formula	space group	system	method	result	measured
BaSiO3	Pbcm	-	Slack's formula on r²SCAN+rVV10's elastic constants	Slack-model lattice thermal conductivity κ_L at room temperature 4.3 W/m·K	-
hexagonal niobium diboride	-	+2% (11-20) biaxial strain	r2SCAN	wavenumber of the lowest-lying optical phonon at the Brillouin zone centre (negative if imaginary) 376.8 cm^-1; e-ph coupling constant 0.919; electronic MFP λ_e (T = 300 K) 5.413 nm	unstrained NbB2 (P6/mmm): electron–phonon coupling constant 0.36 (polycrystal, by McMillan's formula, McMillan formula from calorimetric Tc and Debye temperature)
BeTe	F-43m	-1.6% biaxial strain in the (001) plane	GFN1-xTB (tight binding)	V/N 21.0 Å^3/atom	-
Mg2ZnN2	#164	-	r2SCAN	net magnetic moment μ 0.00 μB per atom	-